{"compound": "cubic Pb", "space_group": "Fm-3m, No. 225", "method": "rev-vdW-DF2", "elastic stiffness coefficient c33 [GPa]": 51.1, "elastic stiffness coefficient c44 [GPa]": 18.8, "elastic stiffness coefficient c66 [GPa]": 18.8, "measured": "C44 15 GPa (single crystal, 298 K)"}
{"compound": "rhombohedral Cr2V3", "space_group": "R-3m, No. 166", "system": "with the lattice vectors of V3Mo2", "method": "BEEF-vdW", "average DOS within approximately ±0.2 eV of the Fermi level [states/eV per atom]": 1.272}
{"compound": "monoclinic Hf2Te(100) on top of tetragonal Pr2O2Te(103)", "method": "r²SCAN+rVV10", "shortest interatomic distance across the interface [Å]": 2.03, "potential step due to the interface dipole [eV]": 1.25}
{"compound": "LiCu2BP2O8(OH)2", "space_group": "C2/c", "method": "r²SCAN+U", "mean atoms-in-molecules (AIM) charge on Li [e]": 0.91, "mean atoms-in-molecules (AIM) charge on Cu [e]": 1.32, "mean atoms-in-molecules (AIM) charge on H [e]": 0.63, "mean atoms-in-molecules (AIM) charge on B [e]": 2.45, "mean atoms-in-molecules (AIM) charge on P [e]": 3.87, "mean atoms-in-molecules (AIM) charge on O [e]": -1.50}
{"compound": "rhombohedral HgLi3Na3Cl8", "space_group": "R-3m, No. 166", "method": "r²SCAN shifted to the HSE06 gap", "n_⊥c (λ = 589 nm)": 1.76, "refractive index at 589 nm for light polarized along c": 1.74}
{"compound": "tetragonal Ni2RhNb", "space_group": "P4/mmm, No. 123", "method": "GGA-PBEsol", "elastic Debye temperature θ_D [K]": 489.9}
{"compound": "monoclinic CdCu2GeTeSe3", "space_group": "Cm, No. 8", "system": "vacancy on the Ge sublattice (V_Ge)", "method": "r²SCAN+rVV10 with HSE06 band edges", "no. of unpaired electrons for defect charge -1": 1, "no. of unpaired electrons for defect charge -2": 2}
{"compound": "junction between Ba0.5Sr0.5ZrO3 and La0.5Y0.5ScO3 on a (001) PrScO3 substrate", "method": "a dielectric-dependent hybrid+SOC", "remark": "this method failed a lab check: barrier for electrons", "conduction band offset (La0.5Y0.5ScO3 relative to Ba0.5Sr0.5ZrO3) [eV]": 1.174}
{"compound": "KBeSbSe3", "space_group": "P21/m", "method": "r²SCAN+rVV10", "magnitude of C_Q(Be) [MHz]": 0.167, "highest-frequency Be NQR line [MHz]": 0.083, "Sb-site V_zz [×10²¹ V/m²]": -14.5, "asymmetry parameter of the electric field gradient at Sb": 0.23, "magnitude of C_Q(Sb) [MHz]": 191, "highest-frequency Sb NQR line [MHz]": 56.6}
{"compound": "monoclinic La6SiSe2S3", "space_group": "C2/m, No. 12", "method": "r²SCAN+rVV10", "DOS at E_F [per eV per atom]": 0.39}
{"compound": "CdBeO2", "space_group": "Pna21", "system": "at 600 K", "method": "r²SCAN", "phonon thermal conductivity (κ_ph) [W/m-K]": 3.8, "lattice thermal conductivity κ_pure of isotopically pure material [W/m-K]": 3.9, "lattice thermal conductivity including grain-boundary scattering (100 nm grains) [W/m-K]": 3.0, "phonon thermal diffusivity [mm²/s]": 1.1, "C_V [MJ/(m³ K)]": 3.55, "mode-heat-capacity-weighted average anharmonic linewidth as a percentage of frequency": 3.7}
{"compound": "orthorhombic Au4Zr", "space_group": "Pnma, No. 62", "system": "neutral vacancy on the Zr sublattice (V_Zr), under zirconium-rich conditions", "method": "r²SCAN", "formation energy without structural relaxation [eV]": 3.20, "total magnetic moment change ΔM [μB]": 0.0}
{"compound": "triclinic LiCl2", "space_group": "P-1, No. 2", "method": "r²SCAN+rVV10", "electron effective mass m* [mₑ]": 2.00}
{"compound": "trigonal Cu2LaSrSb2", "space_group": "P-3m1, No. 164", "method": "vdW-DF-cx", "cell volume per atom [Å³ per atom]": 25.0}
{"compound": "orthorhombic ZnLi2GeSe2S2", "space_group": "Pmn21, No. 31", "method": "r²SCAN+rVV10", "cell volume per atom [Å³ per atom]": 21.3}
{"compound": "cubic HoAs(100) on top of orthorhombic BaCu4S3(010)", "method": "r²SCAN+rVV10", "remark": "this method failed a lab check: work of separation", "work of separation [J/m2]": 0.81}
{"compound": "WFe4Al", "space_group": "F-43m", "method": "r²SCAN", "W-site V_zz [×10²¹ V/m²]": 0.00, "Fe-site V_zz [×10²¹ V/m²]": -8.63, "asymmetry parameter of the electric field gradient at Fe": 0.00, "Al-site V_zz [×10²¹ V/m²]": 0.00}
{"compound": "monoclinic Hg5CsCl11 (110)", "space_group": "C2/m, No. 12", "system": "Cl termination above HgCl, from the bulk band edges", "method": "r²SCAN+rVV10", "VBM depth below vacuum [eV]": 7.55}
{"compound": "trigonal SnZrSe4", "space_group": "P-3m1, No. 164", "method": "HSE", "net magnetization [μB per atom]": 0.00}
{"compound": "monoclinic Pd7Fe5", "space_group": "C2/m, No. 12", "method": "r²SCAN", "maximum on-site magnetic moment [μB]": 3.42, "net magnetization [T]": 1.23, "Fermi-level spin polarization magnitude [%]": 61, "energy advantage of parallel spin alignment over the best alternative arrangement [meV per magnetic atom]": 29}
{"compound": "gamma-CuTi-type AgTi", "system": "+1.6% [110] uniaxial strain", "method": "HSE", "cell volume per atom [Å³ per atom]": 17.3, "measured": "unstrained AgTi (P4/mmm): volume 17.17 Å³/atom (diffraction)"}
{"compound": "monoclinic YTlI4", "space_group": "C2/m, No. 12", "method": "r²SCAN+rVV10", "mean atoms-in-molecules (AIM) charge on Tl [e]": 0.60, "mean atoms-in-molecules (AIM) charge on Y [e]": 1.97, "mean atoms-in-molecules (AIM) charge on I [e]": -0.64}
{"compound": "P21/c Pt5Se4(001) on R3m BaTiO3(11-20)", "method": "r²SCAN+rVV10 with HSE06 band edges", "remark": "this method failed a lab check: a barrier's change between two metals on one substrate", "n-SBH [eV]": 1.15, "p-SBH [eV]": 2.52}
{"compound": "monoclinic UMg2Rb3S6", "space_group": "C2/m, No. 12", "method": "r²SCAN+rVV10 shifted to the HSE06 gap", "static refractive index n(0)": 2.12, "high-frequency dielectric constant": 4.51, "n(589 nm)": 2.21, "long-wavelength Δn": 0.075, "Δn at 589 nm": 0.100, "Abbe number": 16}